[PBEsol] rhombohedral RhPbF6 (space group No. 166): cell volume per atom = 13.2 A^3/atom
[r2SCAN] CaMg3Pd2 (space group P6/mmm): ρλ figure of merit along the worst transport axis = 17.3 ×10⁻¹⁶ Ω m², transport spin polarization P_t = 6 %
[a Pourbaix diagram (r2SCAN, with tabulated energies of ions and oxides)] rhombohedral Al4Hf2C5 (space group No. 166), pH: 7: energy above the Pourbaix hull at pH = 7 and E = 1.23 V = 6.52 eV per atom, proportion of atoms other than O and H forming aqueous or gaseous species at 1.23 V and pH 7 = 46 %, volume ratio of oxygen-containing solid products to the parent phase at pH 7 and 1.23 V = 2.0
[HLE17] tetragonal Bi2Mg2RbCs (space group No. 99): calculated maximum gap around the Fermi energy = 1.057 eV, calculated HOMO-LUMO energy gap ΔE_HL = 1.057 eV
[PET-MAD-S 1.6 (machine-learned potential)] monoclinic TiWSiGe3 (space group No. 5) (remark: without LO-TO splitting): highest phonon wavenumber at q = 0 (without LO–TO splitting) = 337 1/cm
[r2SCAN] monoclinic SnZn2Sr2 (space group No. 12): PDOS(E_F) of strontium 4d orbitals per eV per atom of Sr = 0.42, PDOS(E_F) of zinc 3d orbitals per eV per atom of Zn = 0.004, PDOS(E_F) of tin 5s orbitals per eV per atom of Sn = 0.013, PDOS(E_F) of tin 5p orbitals per eV per atom of Sn = 0.23
[r2SCAN+rVV10] tetragonal ordered La4As2.5P0.5 (space group No. 82): cell volume per atom = 27.3 A^3/atom
[r2SCAN+rVV10] monoclinic NpIn2NaCl6 (space group No. 12): calculated VBM–CBM gap = 1.71 eV
[r2SCAN] orthorhombic Ni3B (space group No. 63): calculated VBM–CBM gap = 0.00 eV [experimental value: Ni3B (Pnma): band gap 0 eV (a metal, no gap)]
[r2SCAN+U] trigonal NpInCsF6 (space group No. 149): mean Bader basin volume V_Bader of Cs = 38.7 Å3, mean Bader basin volume V_Bader of In = 31.4 Å3, mean Bader basin volume V_Bader of Np = 17.1 Å3, mean Bader basin volume V_Bader of F = 19.2 Å3
[HISS] monoclinic V2HfO6 (space group No. 12), (110) surface plane, 9.7 Å slab: E_vac − E_CBM = 3.61 eV
[r2SCAN] tetragonal Rh2MnHf (space group No. 123): real part of the relative permittivity at 633 nm = 7.6, imaginary part of the dielectric function at 633 nm = 28
[HSE06] rhombohedral Rh3InCa2O8 (space group No. 160): calculated lowest direct bandgap = 2.07 eV, calculated fundamental gap including spin–orbit effects = 2.08 eV
[r2SCAN] tetragonal AgZr2Hf (space group No. 123): density of states at the Fermi energy including spin-orbit interaction = 0.68 per eV per atom
[r2SCAN] tetragonal Mo2La2N5 (space group No. 123): unscreened Drude ħω_p = 4.07 eV, smallest eigenvalue of the unscreened plasma frequency tensor = 2.89 eV, lowest bulk plasmon energy = 13.36 eV, solar absorptance α_s (opaque) = 55 %, luminous transmittance of a 10 nm thick film = 32 %, hyperbolic bandwidth = 0.00 eV
[HSE06] rhombohedral Cr2AlFeO6 (space group No. 146): calculated VBM–CBM gap = 3.50 eV